Computed values

monoclinic In₅P₂As₃ [C2], Te-for-P substitution (TeP), 1 in 6 / DFT-LDA / calculated E_LUMO − E_HOMO 0.000 eV
rhombohedral Ga₂B₅N₆P [R3m], +1% biaxial strain in the (0001) plane / MACE-MPA-0 (machine-learned potential) / strain energy 2.256 meV per atom / average in-plane stress (σxx + σyy)/2 (tensile > 0) 4.427 GPa
P63/m Ba4Ta2O9(10-10) on C2/m Al2O3(100) / r2SCAN+rVV10 / interface separation energy 0.499 J/m^2 / shortest interfacial contact distance 1.93 Å / interfacial dipole energy -2.33 eV
monoclinic Y₂Br₂F [C2/m] / r2SCAN+rVV10 / energy separation ΔE to the next valence band 0.39 eV
NbAg2 [Immm] / HISS / lowest zone-centre optic mode frequency (negative when imaginary) 84.82 cm^-1
(101) zircon-type gadolinium vanadate surface, top layer Gd, then 2 O / r2SCAN meta-GGA / calculated forbidden gap width at the crystal surface 3.14 eV
(001) tetragonal Ra₂GeO₄ surface [I4/mmm], 13.3 Å film / HSE06 hybrid DFT / γ_surf 0.19 J/m^2
Cr2P [Pnma] / HSE06 hybrid DFT / calculated bandgap energy 0.00 eV
triclinic KAgSn₂Br₆ [P1] / r2SCAN+rVV10 / electron effective mass mn* (density of states) 1.5 m_e / NC (300 K) 4.7e+19 per cm³ / spacing of the two lowest CBs 0.10 eV / valence-band hole effective mass 1.4 m_e / valence band DOS mass 2.2 m_e / effective density of states in the valence band at 300 K 8.4e+19 per cm³
Ni₅₉Co₂₆Hf₁₅ glass / r2SCAN meta-GGA (remark: a learned potential made the glass; some cells are partly ordered) / ρ 10.5 g cm⁻³
(100) L12 ZrPt₃ surface [Pm3̄m], top layer a half-occupied layer of Pt, then ZrPt / r2SCAN meta-GGA / mean tensile surface stress (τ11 + τ22)/2 2.1 N/m
ThCr2Si2-type TlCo2S2 [I4/mmm] / r2SCAN meta-GGA / NN Co–S separation 2.32 Å / NN Tl–S separation 3.33 Å
tetragonal FeNi₁₂In₃ [P4/mmm] / r2SCAN meta-GGA / saturation magnetization 0.49 T / Fermi-level spin polarization -57 %
tetragonal KNaLaNbO₅ [P4/nmm], Mg-for-La substitution (MgLa) / r2SCAN with HSE06 band edges (remark: further charges may be stable) / emission FWHM at 300 K for electron capture in charge state 0 0.78 eV
Ni10Mn3O16 [C2/m] / r2SCAN+U / volume 9.9 Å³/atom
orthorhombic GeTe (germanium telluride) [Pnma] / r2SCAN+rVV10 / bulk/shear modulus ratio 1.81 / longitudinal wave velocity 2.74 km/s / sound velocity vT (shear mode) 1.55 km/s / mean sound velocity vm 1.72 km/s / ΘD 168 K / amorphous limit of the lattice thermal conductivity 0.35 W/mK [experimental value: GeTe (R3m): longitudinal speed of sound 2.98 km/s (polycrystal, 300 K, resonant ultrasound), transverse speed of sound 1.8 km/s (polycrystal, resonant ultrasound spectroscopy), mean speed of sound 2.19 km/s (polycrystal, 295 K, ultrasonic pulse-echo), Debye temperature 166 K (calorimetric, low-temperature limit)]